Calculated properties

Pr2GeO4(CN2) [P-1, No. 2] by r2SCAN meta-GGA → number of electrons in occupied 2p states per C atom 1.9, barycentre of the filled part of the C 2p band referenced to the valence band edge E_v -4.48 eV, number of electrons in occupied 2p states per O atom 4.9, barycentre of the filled part of the O 2p band referenced to the valence band edge E_v -2.91 eV, number of electrons in occupied 2p states per N atom 3.9, barycentre of the filled part of the N 2p band referenced to the valence band edge E_v -2.78 eV
YPt2Al4 [Pnma, No. 62] by r2SCAN meta-GGA (remark: metallic, and in good metals electrons carry most of the heat) → K/G 2.31, longitudinal speed of sound 5.02 km s⁻¹, transverse speed of sound 2.63 km s⁻¹, average acoustic velocity 2.95 km s⁻¹, Debye temp. 339 K, theoretical minimum κ_L 0.86 W/(m K)
BiFeF6 [R-3, No. 148] by r²SCAN+U → F-site V_zz 9.25 ×10²¹ V/m², EFG asymmetry (F) 0.26
Cs3Pb2PaS6 [C2/m, No. 12] by r²SCAN+rVV10 → first-neighbor distance r(Pa–S) 2.67 Å, first-neighbor distance r(Pb–S) 2.97 Å, first-neighbor distance r(Cs–S) 3.41 Å
KLaTe2 [R-3m, No. 166], potassium vacancy, in the growth that favours it most by r²SCAN+rVV10 with HSE06 band edges (remark: further charges may be stable) → ΔH_f (E_F = E_VBM + E_g/2) 0.73 eV
Ag3VO4 [R3c, No. 161] by r2SCAN meta-GGA → mass density 6.36 g/cm^3, energy above the lowest-energy combination of other phases 31 meV per atom, cohesive energy of the solid 4.31 eV atom⁻¹
Ta2NbSe6 [C2/m, No. 12] by r²SCAN+rVV10 → color coordinate L* 70, CIELAB red-green coordinate a* -5, CIELAB yellow-blue coordinate b* 24, CIELAB chroma C* 24
rhombohedral Al4C3, +2.25% shear strain between [0001] and [11-20] by DFT-LDA (remark: doubtful) → conduction-band effective mass 0.36 m_0
Na3AlF6 [P2_1/c, No. 14] by vdW-DF2 → lattice parameter a 5.452 Å, length of lattice vector b 5.668 Å, lattice parameter c 9.555 Å, β 124.47 deg [measured: a = 5.392, b = 5.601, c = 7.756 Å (monoclinic alpha phase, powder, 5 K, P21/n setting, neutron diffraction, on the paper's own axes)]
AgBi6S9 [C2/m, No. 12] by r²SCAN+rVV10 → Ag-site V_zz -11.0 ×10²¹ V/m², EFG asymmetry (Ag) 0.35
spinel Mg2GeO4, +1.5% uniaxial strain along [001] by HSE06 hybrid DFT (remark: without LO-TO splitting) → highest phonon wavenumber at q = 0 (without LO–TO splitting) 778 cm-1 [measured: unstrained Mg2GeO4 (Fd-3m): highest zone-centre phonon 777 cm⁻¹ (powder, Raman)]
Ir3SiGe [P2/m, No. 10], 1 + 1 superlattice by r2SCAN meta-GGA → mass density 15.22 g/cm^3, nearest-neighbor distance averaged over all atoms 2.427 Å, lattice parameter a 5.240 Å, length of lattice vector b 4.031 Å, lattice parameter c 6.997 Å, conventional unit-cell parameter β 90.22 deg
La3MnFeS7 [P6_3, No. 173] by r²SCAN and HSE06 (remark: signs depend on the cell's orientation) → e14 coefficient 0.05 C/m², e15 coefficient -0.20 C/m², e31 coefficient -0.27 C/m², e33 coefficient 1.55 C/m²
IrCo2NiGa4 [R-3m, No. 166] by DFT (PBEsol) (remark: without LO-TO splitting) → highest phonon wavenumber at q = 0 (without LO–TO splitting) 229 cm-1
YPtP [P-6m2] by r2SCAN meta-GGA → a-axis thermal pressure coefficient at 300 K 4.1 MPa/K, b-axis thermal pressure coefficient at 300 K 4.1 MPa/K, thermal pressure slope ∂P_th/∂T along c at 300 K 3.2 MPa/K
Mg2Zn2Al [P4/mbm, No. 127] by r2SCAN meta-GGA → average QTAIM atomic volume of Mg 7.0 Å3, average QTAIM atomic volume of Zn 28.0 Å3, average QTAIM atomic volume of Al 20.5 Å3